DFT results

cubic Mn2TaSi (No. 225)
functional: DFT-PBE
bulk elastic modulus: 241 GPa

cubic CuWMoAl (No. 216)
functional: EAM (force field)
bulk elastic modulus: 137 GPa

ZrTi2TaB6 (Amm2)
functional: DFT (r2SCAN)
bulk elastic modulus: 254 GPa

FeN2 (Pnnm)
functional: DFT (r2SCAN)
bulk elastic modulus: 203 GPa
lab value: bulk modulus = 344 GPa (powder X-ray diffraction in a diamond anvil cell)

Al(OH)F2 (Cmm2)
functional: DFT (r2SCAN)
bulk elastic modulus: 56 GPa

triclinic Na2BF3(BF4)2 (No. 1)
functional: DFT (r2SCAN)
bulk elastic modulus: 18 GPa

TlLaHf2S6 (C2/m)
functional: DFT (r2SCAN)
bulk elastic modulus: 27 GPa

Ra4Ba4PbGe3 (Pm)
functional: r2SCAN+rVV10
bulk elastic modulus: 24 GPa

BeZnSeTe (P3m1), -1% biaxial strain in the (0001) plane
functional: DFT-PBEsol
bulk elastic modulus: 67 GPa

rhombohedral MgGeO2 (No. 166)
functional: SevenNet-0 (machine-learned potential)
bulk elastic modulus: 136 GPa

tetragonal LiRhIrSb (No. 129), spin polarization neglected
functional: DFT (r2SCAN)
bulk elastic modulus: 182 GPa

B1 LiCl
functional: DFT-PBE
bulk elastic modulus: 32 GPa
lab value: bulk modulus = 29.8 GPa